## ScHf3Pd4 (Pm)
r²SCAN results
volume: 18.6 Å³ per atom

## scheelite-type yttrium orthovanadate, -2% strain applied along the [001] axis
GGA-PBEsol results
volume: 11.5 Å³ per atom
experiment: unstrained YVO4 (I41/amd): volume 13.28 Å³/atom (diffraction)

## Ra2Os7O18 (P-1, no. 2)
r²SCAN results
volume: 12.5 Å³ per atom

## Ca2InGe2 (P4/mbm, no. 127)
GGA-PBEsol results
volume: 23.4 Å³ per atom